Simulation summary

In experiments on Al5C3N (P63mc), the volume is 11.22 Å³/atom (diffraction). DFT-LDA predicts that Al5C3N (space group P63mc) (compare: mixture) has a volume in the local-density approximation of 11.04 Å³/atom and a LDA-calculated formation enthalpy ΔHf at 0 K of -0.436 eV/atom.